Computed values

Formula  Space group  Case  Theory  Calculated electronic band gap [eV]  expt.
α-tin monoxide  P4/nmm  [110] axis strained by +2.4%, remaining dimensions unchanged  rSCAN  0.33  unstrained SnO (P4/nmm): band gap = 0.7 eV
Ca$_3$MgGa$_6$O$_{12}$(O$_2$)  R3m  -  hybrid DFT (HSE06)  4.29  -
BaSrSn2S4  P2/m  on the lattice of BaSrSn2Se4  evGW0@r2SCAN  2.05  -
Hf$_5$Zn$_4$Al intermetallic  P4/mmm  -  DFT (r2SCAN)  0.00  -
rock-salt HfN  Fm-3m  -  BLYP  0.00  band gap = 0 eV (a metal, no gap)
Rb$_2$SrI$_2$Cl$_2$  I4/mmm  -  hybrid DFT (HSE06)  4.95  -
cerium silver germanide (CeAgGe)  P6$_3$mc  -  hybrid DFT (HSE06)  0.00  -
Si$_3$GeSn$_2$  P3m1  (0001) biaxial strain, ε$_∥$ = -2.25%, ε$_⊥$ = 0  vdW-DF3-opt2  0.00  -
lanthanum bismuth sulfide (La$_6$BiS$_4$)  Cmcm  -  r2SCAN+rVV10  0.00  -
Al$_2$B$_3$N$_5$  Imm2  (001)-plane biaxial strain: +2%  TM  3.05  -
Zr2VCr  R-3m  -  hybrid DFT (HSE06)  0.00  -
lanthanum tin silicide (La$_{12}$SnSi$_6$)  Im-3  -  DFT (r2SCAN)  0.00  -
CdSb-type zinc monoantimonide  -  geometry optimized with r2SCAN  G0W0 from PBE  0.43  band gap = 0.5 eV (298 K)
NiRhBO$_5$  Cc  -  DFT (r2SCAN)  0.26  -
Pd4BiSb  C2/m  -  hybrid DFT (HSE06)  0.00  -
VN$_3$S$_2$Cl$_2$  P-1  -  hybrid DFT (HSE06)  1.73  -